PBEsol+D3(BJ) predicts that Ga2Zn4La (space group Cmmm) has a calculated energy gap of 0.00 eV.
DFT (PBEsol) gives Re4NdSi2 (space group Pnnm) an electron-phonon resistivity at 300 K of 64.0 micro-ohm cm.
r2SCAN meta-GGA gives Ga4Cu5Ba2 (space group Fmmm) a closest Cu–Ga contact distance of 2.44 Å and a closest Ba–Ga contact distance of 3.31 Å.
r²SCAN+U predicts that SnFeNa2O4 (space group P2/m) has a hole effective mass along the b axis of 8.3 m0 and a hole effective mass mh* at 7° from [100] of 17 m0.
r2SCAN meta-GGA gives Cu2AgPS4 (space group Pmn21) an electron effective mass m* of 0.29 m0.
HSE06 with spin–orbit coupling gives SnHgAg2SeS3 (space group Cm) an undoped electrical conductivity over relaxation time along the best-conducting direction at 600 K of 0.0016 ×10¹⁸ per Ω m s, an undoped electrical conductivity over relaxation time along the best-conducting direction at 900 K of 0.045 ×10¹⁸ per Ω m s, an intrinsic conductivity per relaxation time σ/τ at 600 K along the second most conductive axis of 0.0014 ×10¹⁸ per Ω m s, an intrinsic conductivity per relaxation time σ/τ at 900 K along the second most conductive axis of 0.039 ×10¹⁸ per Ω m s, a smallest eigenvalue of the σ/τ tensor at zero doping and 600 K of 0.0013 ×10¹⁸ per Ω m s and a smallest eigenvalue of the σ/τ tensor at zero doping and 900 K of 0.038 ×10¹⁸ per Ω m s.
r²SCAN+D3(BJ) gives MoV2Te6 (space group C2/m) (-2.25% uniaxial strain along [010], other dimensions held) a minimum optical phonon frequency ω_min at the Γ point (imaginary modes negative) of 56.71 cm^-1.
r2SCAN meta-GGA gives CoGa2O4 (space group Imma) (remark: in its own antiferromagnetic order) a magnetic moment per atom of 0.00 μB/atom.
r2SCAN meta-GGA predicts that Cu2Cs2Si8O19 (space group P21/m) has a closest Si–O contact distance of 1.58 Å, a closest Cu–O contact distance of 1.89 Å and a closest Cs–O contact distance of 3.12 Å.
revTPSS gives β-nickel monoaluminide (+1% uniaxial strain along [110]) a volume of 11.7 Å³ per atom. Experiment gives unstrained NiAl (Pm-3m) a volume of 11.96 Å³/atom (diffraction).
PBEsol, with HSE06's band energies predicts that γ-copper(I) iodide has an ambipolar carrier mobility of 182 cm² V⁻¹ s⁻¹.
r²SCAN+SOC predicts that In2Sc2S (space group R-3m) has a density of electronic states g(E) within roughly 0.2 eV on either side of the Fermi level of 0.614 states/eV per atom.
r2SCAN meta-GGA predicts that NiRh6Ga5 (space group Immm) has a formation enthalpy of -0.65 eV per atom.
r2SCAN meta-GGA gives NbFe4Ni (space group F-43m) a mean atoms-in-molecules (AIM) basin volume for Nb of 14.0 Å³, a mean atoms-in-molecules (AIM) basin volume for Fe of 12.1 Å³ and a mean atoms-in-molecules (AIM) basin volume for Ni of 13.4 Å³.
r²SCAN+rVV10 gives the (001) surface of Ca2Sr2As2O (space group I4/mmm) (Sr termination above As, from the bulk band edges) a conduction band minimum below the vacuum level of 1.73 eV.
r²SCAN+rVV10 predicts that C6H12MnN8O2 (space group C2/c) has a zz component of the Mn electric-field-gradient tensor in its principal axis system of -2.22 ×10²¹ V/m², a quadrupole asymmetry parameter for manganese of 0.36, a Mn NQCC (absolute value) of 17.7 MHz, a highest pure quadrupole resonance frequency of manganese of 5.18 MHz, a zz component of the O electric-field-gradient tensor in its principal axis system of -13.2 ×10²¹ V/m² and a quadrupole asymmetry parameter for oxygen of 0.72.
r2SCAN meta-GGA predicts that ordered Hg0.25Zn0.75Te (space group Pmn21) has a volume of 30.1 Å³ per atom.
HSE06 hybrid DFT gives monoclinic silver carbonate (+1% uniaxial strain along [001]) a calculated smallest direct gap of 2.835 eV.
r²SCAN+rVV10 shifted to the HSE06 gap predicts that Cs3Pr2TmS6 (space group C2/m) has a refractive index extrapolated to infinite wavelength of 2.18, an optical dielectric constant of 4.74, an optical constant n at 589 nm of 2.28, a static electronic birefringence of 0.073, a birefringence at a wavelength of 589 nm of 0.093 and a νd of 14.
r2SCAN meta-GGA gives GaN(000-1) contacted by TiSb an interface energy of 0.40 J m⁻².
DFT-LDA gives the (11-20) surface of Ti2GaN (space group R3m) (7.4 Å film) a density of electronic states g(E) within roughly 0.2 eV on either side of the Fermi level of 0.795 states/eV per atom.
r²SCAN+rVV10 predicts that rhombohedral InSe(0001)/orthorhombic BaTiO3(100) has an ideal work of separation (W_sep) of 0.34 J m⁻², a smallest cross-interface atomic separation of 3.04 Å and an interfacial dipole of -0.11 eV.
r2SCAN meta-GGA gives Cu2SmLiP2 (space group P-3m1) a zz component of the Li electric-field-gradient tensor in its principal axis system of 0.02 ×10²¹ V/m², a zz component of the Cu electric-field-gradient tensor in its principal axis system of 3.34 ×10²¹ V/m², a quadrupole asymmetry parameter for copper of 0.00, a Cu NQCC (absolute value) of 17.8 MHz, a highest pure quadrupole resonance frequency of copper of 8.89 MHz and a zz component of the P electric-field-gradient tensor in its principal axis system of -0.10 ×10²¹ V/m².
PBEsol+SOC predicts that FeBiB2O6 (space group R-3) (remark: not the ground state) has an electron effective mass m* of 1.85 m0.
r2SCAN meta-GGA predicts that sodium bis(oxalato)borate (space group Cmcm) (at 300 K) has a cubic-to-harmonic force ratio in percent at classical thermal displacements of 12.
HSE06 hybrid DFT gives cubic perovskite cesium cadmium chloride a calculated Eg (direct) of 3.83 eV and a calculated fundamental gap including spin–orbit effects of 3.17 eV. In the lab, CsCdCl3 (P63/mmc) shows an optical gap of 4.75 eV (optical absorption).
r2SCAN meta-GGA predicts that Mg6Li7 (space group R-3m) has an energy relative to competing phases of 0 meV/atom, a cohesion energy of 1.69 eV per atom and a total DOS at the Fermi energy of 0.41 per eV per atom.
r2SCAN meta-GGA gives the (001) surface of Cs4B9S9 (space group P-1) (ending in Cs over S and Cs) a position of filled surface states above the valence band edge of 0.20 eV and an isotropic surface stress f (tensile positive) of 0.0 N/m.
HSE06 hybrid DFT predicts that the (010) surface of CdAuCs2O (space group P21/m) (7.3 Å film) has a density of electronic states g(E) within roughly 0.2 eV on either side of the Fermi level of 0.350 states/eV per atom.
r²SCAN with HSE06 band edges predicts that a vacancy on the O sublattice (VO) in AlZn2O2N (space group Cmc21) (in equilibrium with the phases into which the crystal would decompose) (remark: further charges may be stable) has a charge-state +2 formation energy (EF at the VB maximum) of -1.43 eV, a charge-state +1 formation energy (EF at the VB maximum) of 0.14 eV and a charge-state 0 formation energy (EF at the VB maximum) of 1.63 eV.
DD-PBE0 gives double perovskite YSr2SbO6 (at 8 GPa) a calculated smallest direct gap of 7.042 eV.
r2SCAN meta-GGA gives Pd2PtZn5 (space group I4/mmm) an ωp of 6.13 eV, an rms electron group velocity at EF of 8.66 ×10⁵ m/s, a ρλ of 12.0 ×10⁻¹⁶ Ω m², an ωp,min of 5.76 eV, a Drude plasma energy (maximum over directions) of 6.31 eV and a ρλ along the most favorable axis of 11.3 ×10⁻¹⁶ Ω m².